With PBEsol, we obtain for Y$_{3}$Ag$_{2}$Al$_{7}$ (R$\bar{3}$m) a computed energy band gap of 0.00 eV.

Calculations on Ti$_{3}$CoN (Cmcm) with r2SCAN yield a computed energy band gap of 0.00 eV.

With HSE06, we obtain for SrZnSi (P$\bar{6}$m2) a computed energy band gap of 0.00 eV.

With HSE06, we obtain for Rb$_{8}$Au$_{2}$O$_{3}$ (C2/m) a computed energy band gap of 1.79 eV.

Calculations on indium(I) bromide (InBr) (Cmcm) ((010) biaxial strain, ε = -3%) with AM05 yield a computed energy band gap of 0.69 eV. When InBr (Cmcm) is measured, the band gap is 2.13 eV (an indirect exciton gap, at 2 K, by wavelength-modulated absorption, on a single crystal).

Calculations on Li4PtCdPb2 (P-4m2) with HSE06 yield a computed energy band gap of 0.00 eV.

With GW (G₀W₀@r²SCAN), we obtain for Ti$_{3}$SnO$_{8}$ (Immm) a computed energy band gap of 3.46 eV.

Calculations on CdZrN$_{2}$ (I4$_{1}$/amd) (+1.5% uniaxial deformation along [001], cell otherwise fixed) with LDA yield a computed energy band gap of 0.47 eV.

With r²SCAN+rVV10, we obtain for La$_{5}$YSe$_{6}$ (C2/m) a computed energy band gap of 0.00 eV.

With HSE06, we obtain for La2PbHfO6 (R3) (on the lattice of La2PbTiO6) a computed energy band gap of 4.29 eV.

Calculations on Mo$_{2}$Te$_{3}$ (Cmcm) with r²SCAN+rVV10 yield a computed energy band gap of 0.00 eV.

With HSE06, we obtain for BaSrPbF6 (Imm2) a computed energy band gap of 6.35 eV.

Calculations on ZrFeRhGa (F$\bar{4}$3m) (at a pressure of 12 GPa) with SCAN yield a computed energy band gap of 0.34 eV.

Calculations on HfTiMoNi (F$\bar{4}$3m) with r2SCAN yield a computed energy band gap of 0.00 eV.

Calculations on YCo$_{4}$Sn$_{2}$Ge$_{4}$ (I$\bar{4}$2m) with PBEsol yield a computed energy band gap of 0.00 eV.

With r²SCAN+rVV10, we obtain for thallium hafnium chloride (Tl$_{2}$HfCl$_{6}$) (Fm$\bar{3}$m) a computed energy band gap of 4.31 eV.

With r2SCAN, we obtain for YPaPu$_{2}$N$_{4}$ (P2/m) a computed energy band gap of 0.00 eV.

With GLLB-SC, we obtain for ordered Si$_{0.5}$Ge$_{0.5}$O$_{2}$ (P2$_{1}$) ((2+2) SL) a computed energy band gap of 7.60 eV.

With HSE06, we obtain for Hf$_{2}$InAlC (P4/mmm) a computed energy band gap of 0.00 eV.

Calculations on Rb$_{3}$ReH$_{6}$ (Fm$\bar{3}$m) (at the lattice parameters of Cs$_{3}$ReH$_{6}$) with PBEsol+SOC yield a computed energy band gap of 0.00 eV.

With r2SCAN, we obtain for Rh$_{7}$Cd (Fm$\bar{3}$m) a computed energy band gap of 0.00 eV.

Calculations on Li$_{2}$In$_{2}$GeSe$_{6}$ (Cc) (structure from r2SCAN with the rVV10 vdW correction) with QSGW yield a computed energy band gap of 3.16 eV. Experimentally, it has a band gap of 2.3 eV.

Calculations on AgAu$_{5}$In$_{4}$Sb$_{4}$ (P$\bar{1}$) (at a pressure of 1.5 GPa) with PBEsol yield a computed energy band gap of 0.00 eV.

Calculations on CdC$_{4}$N$_{2}$H$_{4}$Cl$_{2}$ (C2/m) with HSE06 yield a computed energy band gap of 3.85 eV.

Calculations on Na$_{2}$Mg(SeO$_{4}$)$_{2}$·2H$_{2}$O (P$\bar{1}$) with HSE06 yield a computed energy band gap of 5.91 eV.

With r²SCAN+U, we obtain for Ra$_{2}$La$_{2}$NiW$_{2}$O$_{12}$ (R$\bar{3}$m) a computed energy band gap of 3.23 eV.

With r²SCAN+rVV10, we obtain for Na3Pb2NbSe6 (C2/m) a computed energy band gap of 0.50 eV.

Calculations on ordered Ga$_{0.25}$Sc$_{0.75}$N (C2/m) with HSE06 yield a computed energy band gap of 1.64 eV.

With DSH, we obtain for magnesium tin nitride (MgSnN$_{2}$) (Cm) a computed energy band gap of 1.97 eV. Experimentally, MgSnN2 (alloy, Fm-3m) has a band gap of 2.3 eV.

With r²SCAN+rVV10, we obtain for ZnF$_{2}$·2H$_{2}$O (C2/m) a computed energy band gap of 5.23 eV.

Calculations on ordered ZnSe$_{0.5}$S$_{0.5}$ (P$\bar{4}$m2) ((4+4) SL) with vdW-DF-cx yield a computed energy band gap of 1.47 eV.

Calculations on Ca4GeBr4 (C2/m) with HSE06 yield a computed energy band gap of 0.98 eV.